Q: What does r2SCAN meta-GGA give for LiScSi2O6 pyroxene (#15)?
A: The cell volume per atom is 11.0 Å³/atom.
As measured, LiScSi2O6 (C2/c) has a volume of 11.01 Å³/atom (diffraction).

Q: What does GGA-PBEsol give for hexagonal Gd2O3 (P-3m1) (+1.6% biaxial strain in the (11-20) plane)?
A: The cell volume per atom is 14.1 Å³/atom.
As measured, unstrained Gd2O3 (Ia-3) has a volume of 15.70 Å³/atom (diffraction).

Q: What does GGA-PBEsol give for In6TeSe2S12 (I4/m)?
A: The cell volume per atom is 24.2 Å³/atom.

Task: estimate the r2SCAN+rVV10 result for Cs6AgO2 (C2/m).
Answer: cell volume per atom 45.6 Å³/atom

Task: estimate the MACE-MPA-0 (machine-learned potential) result for CrGaF6 (#148).
Answer: cell volume per atom 13.0 Å³/atom

Q: What does N12 give for ordered ZnSe0.25Te0.75 (#25)?
A: The cell volume per atom is 26.7 Å³/atom.

Q: What does r2SCAN meta-GGA give for MgZrIrNi (#216)?
A: The cell volume per atom is 15.8 Å³/atom.

Q: What does r2SCAN meta-GGA give for Y3MgCu4 (#166)?
A: The cell volume per atom is 19.5 Å³/atom.

Task: estimate the GGA-PBEsol result for TiW2Ru5Al2 (#123).
Answer: cell volume per atom 13.9 Å³/atom

Q: What does r2SCAN meta-GGA give for BaIn2ZrSe6 (P-1)?
A: The cell volume per atom is 32.0 Å³/atom.

Task: estimate the r2SCAN meta-GGA result for Ta4Nb5Rh (#123).
Answer: cell volume per atom 17.6 Å³/atom

Q: What does DFT-LDA give for AsAt3 (#148)?
A: The cell volume per atom is 37.8 Å³/atom.

Q: What does GGA-PBEsol give for CaAgSb (P63mc)?
A: The cell volume per atom is 24.0 Å³/atom.
As measured, CaAgSb (Pnma) has a volume of 24.75 Å³/atom (diffraction).

Task: estimate the r2SCAN+rVV10 result for WSbO5 (#1).
Answer: cell volume per atom 12.9 Å³/atom

Task: estimate the r2SCAN meta-GGA result for Y3Pd2Cu (#11).
Answer: cell volume per atom 22.1 Å³/atom

Task: estimate the r2SCAN meta-GGA result for a randomly substituted solid solution of Sr1.5Ca0.5SiO4 (#14).
Answer: cell volume per atom 13.6 Å³/atom